Within r2SCAN+rVV10, NbSBr₂ (#5) is found to have a theoretical smallest direct gap of 1.160 eV.
Within r2SCAN+D3(BJ), Lu2Se3 (R-3m) (on the lattice of Lu2S3) is found to have a theoretical smallest direct gap of 1.946 eV.
S2As2O9 (P21/c) (at 1.5 GPa) was studied in HSE12, where its theoretical smallest direct gap equals 6.568 eV and its hole mass (harmonic mean over directions) equals 1.864 m_e.
Within HSE06@PBE, Zn4S2SeTe (P3m1) (+2% uniaxial strain along [0001], other dimensions held) is found to have a theoretical smallest direct gap of 0.946 eV.
CsAlSe2 (C2/c) (on the lattice of CsGaSe2) was studied in DD-r2SCANH, where its theoretical smallest direct gap equals 4.770 eV.
MgCd₄SeTe₄ (#160) was studied in r2SCAN50, where its theoretical smallest direct gap equals 3.655 eV.
Within TASK, CaWO4 (P2/c) (-1.6% biaxial strain in the (100) plane) is found to have a theoretical smallest direct gap of 4.510 eV.
Within r2SCAN, Ca₃N₂ (#164) ((10-10) plane strained biaxially by +2.4%, remaining dimensions unchanged) is found to have a theoretical smallest direct gap of 2.268 eV. When unstrained Ca3N2 (α, anti-bixbyite, Ia-3) is measured, the band gap is 1.55 eV.
Within HSE06+D3, MgS (P4/nmm) is found to have a theoretical smallest direct gap of 3.749 eV.
BeAl₂Te₃Se (#1) was studied in HISS, where its theoretical smallest direct gap equals 2.710 eV.
GaAl2N3 (Imm2) was studied in r2SCAN, where its theoretical smallest direct gap equals 3.818 eV. Measurements on GaAl2N3 (alloy, P63mc) find a band gap of 4.87 eV (film, optical transmittance and reflectance).
Within HSE06, SnSi4C5 (Imm2) is found to have a theoretical smallest direct gap of 1.815 eV and a hole mass (harmonic mean over directions) of 0.552 m_e.
Ca₅TeSe₄ (#71) (under an applied pressure of 1.5 GPa) was studied in rev-vdW-DF2, where its theoretical smallest direct gap equals 1.815 eV.
rutile SnO2 (P42/mnm) (+1.5% shear strain between [100] and [001]) was studied in DD-r2SCANH, where its theoretical smallest direct gap equals 3.705 eV. Experimentally, unstrained SnO2 (rutile, P42/mnm) has a band gap of 3.7 eV (0 K).
Within HSE06, Mg₅Se₂Te₃ (#119) (fixed Mg₅S₂Te₃ cell) is found to have a theoretical smallest direct gap of 3.349 eV.
Within HISS+SOC, MgZn₂S₃ (#115) is found to have a theoretical smallest direct gap of 4.127 eV.
Within r2SCAN0, galena (PbS) is found to have a theoretical smallest direct gap of 1.643 eV. When it is measured, the smallest direct gap is 0.41 eV (rocksalt, 300 K).
In₂AlN₃ (#156) (uniaxially strained by +0.5% along [0001]) was studied in LDA, where its theoretical smallest direct gap equals 0.303 eV.
C₂₄H₁₅PF₆O₈S₈ (#2) was studied in r2SCAN+D3(BJ) (remark: doubtful: the gap is so narrow that the bands may be crossed or inverted), where its theoretical smallest direct gap equals 0.151 eV.
Within sX-LDA, Si₃GeTe₄I₄ (#1) (-1.5% (010) biaxial strain) is found to have a theoretical smallest direct gap of 0.955 eV.
chalcopyrite MgSiAs₂ (#122) (under an applied pressure of 0.5 GPa) was studied in B1WC, where its theoretical smallest direct gap equals 1.874 eV. In experiments on MgSiAs2 (I-42d) at ambient pressure, the band gap is 1.83 eV.
Within LDA, Rb₄Au₄Se₂TeS (#44) (under an applied pressure of 2 GPa) is found to have a theoretical smallest direct gap of 1.932 eV.
C₅₂H₆₂Si₂ (#2) (under an applied pressure of 3 GPa) was studied in rVV10 (remark: doubtful: the cell isn't fully relaxed), where its theoretical smallest direct gap equals 0.510 eV.
Within HSEsol, InGaTe₂ (#156) is found to have a theoretical smallest direct gap of 0.865 eV and a hole mass (harmonic mean over directions) of 0.219 m_e.